Q: What does r2SCAN with spin–orbit coupling give for electrons in BiInF6 (#148)?
A: The Seebeck coefficient S at T = 600 K and doping concentration 1e+18 cm⁻³ is -723 uV/K, the Seebeck coefficient S at T = 600 K and doping concentration 1e+19 cm⁻³ is -525 uV/K, the Seebeck coefficient S at T = 600 K and doping concentration 1e+20 cm⁻³ is -328 uV/K and the Seebeck coefficient S at T = 600 K and doping concentration 1e+21 cm⁻³ is -144 uV/K.

Q: What does r2SCAN+rVV10 give for Sr4AsPBr2 (#10)?
A: The 1D u_rms(Sr) at 0 K is 0.044 angstrom, the 1D u_rms(As) at 0 K is 0.044 angstrom, the 1D u_rms(P) at 0 K is 0.054 angstrom and the 1D u_rms(Br) at 0 K is 0.053 angstrom.

Task: estimate the r2SCAN+rVV10 shifted to the HSE06 gap result for RbAgScCl6 (#5).
Answer: principal refractive index at 589 nm (38° from a) 1.61, refractive index at 589 nm at 42° to the c axis 2.04 and refractive index nb at 589 nm 2.24

Task: estimate the r2SCAN+rVV10 result for Cs3RbLi3Te3 (#129).
Answer: particle elongation (Gibbs–Wulff construction) 1, flatness of the Wulff construction 3.14, Wulff area ratio A_{hkl}/A_total for the dominant form 62 %, weighted surface energy of the Wulff shape 0.17 J/m2, formation energy ΔEf for a 5 nm crystallite -1.048 eV per atom and sphericity (Wulff construction) 0.73

Q: What does r²SCAN give for NiCuGa2 (#62)?
A: The shortest Cu–Ga distance is 2.43 angstrom and the shortest Ni–Ga distance is 2.47 angstrom.

Task: estimate the HSE06 result for a substitutional Cd impurity at the In site (CdIn) in Mg2Ni3In3 (#193) (substituted fraction x = 1/12).
Answer: DOS within ~0.4 eV of EF 0.291 states/eV per atom

Q: What does PBEsol give for rhombohedral BaBiO3 (R-3)?
A: The volume per atom is 16 Å3/atom.
As measured, it has a volume of 16.52 Å³/atom (diffraction).

Task: estimate the r2SCAN+rVV10 shifted to the HSE06 gap result for CsAlP2Se6S (#5).
Answer: refractive index at 589 nm approximately along c* 2.44, refractive index nb at 589 nm 2.61 and principal refractive index at 589 nm (7° from a) 2.73

Q: What does r²SCAN give for Nb2CuSi2(2 1 1) surface (#127)?
A: The vacuum work function is 4.5 eV.

Task: estimate the r²SCAN result for Pd15AuIn4 (#123).
Answer: bare intraband plasma frequency ħω_p 4.25 eV, lowest bare plasma energy over all polarisations 3.82 eV, plasmonic FOM (−Re ε/Im ε) at 633 nm 0.28, total solar absorptance of an opaque surface 34 %, daylight transmittance of a 10 nm film 23 % and spectral width of the hyperbolic regime 0.00 eV

Task: estimate the diffusion Monte Carlo on cohesion (with LDA's fixed nodes) result for SiNF (#29).
Answer: DMC cohesive energy 5.68 eV per atom

Task: estimate the r²SCAN result for TiVMoCo (F-43m).
Answer: Ti 3d projected DOS at the Fermi level (states/eV per Ti atom) 0.25, V 3d projected DOS at the Fermi level (states/eV per V atom) 0.54, Mo 4d projected DOS at the Fermi level (states/eV per Mo atom) 0.24 and Co 3d projected DOS at the Fermi level (states/eV per Co atom) 0.23

Task: estimate the r2SCAN+rVV10 result for C24H22N2O22V2 (#2).
Answer: Vzz at the N nucleus -5.85 ×10²¹ V/m², asymmetry parameter of the electric field gradient at N 0.20, magnitude of e²qQ/h at the N site 2.89 MHz, max. NQR freq. (N) 2.32 MHz, Vzz at the V nucleus -7.72 ×10²¹ V/m² and asymmetry parameter of the electric field gradient at V 0.14

Task: estimate the r2SCAN+rVV10 result for antifluorite Na2Se (at T = 300 K).
Answer: frequency ω at which the normalized cumulative κL reaches 50% 65 cm^-1 and frequency ω at which the normalized cumulative κL reaches 90% 158 cm^-1

Q: What does r²SCAN give for Gd2RuO6 (#15)?
A: The elastic stiffness C46 is 11.7 GPa.

Q: What does G₀W₀@r2SCAN give for YSAG (Y3Sc2Al3O12) (r²SCAN-relaxed geometry)?
A: The calculated band gap is 7.0 eV.
Measurements on Y3Sc2Al3O12 (Ia-3d) find a band gap of 6.0 eV (garnet, 298 K).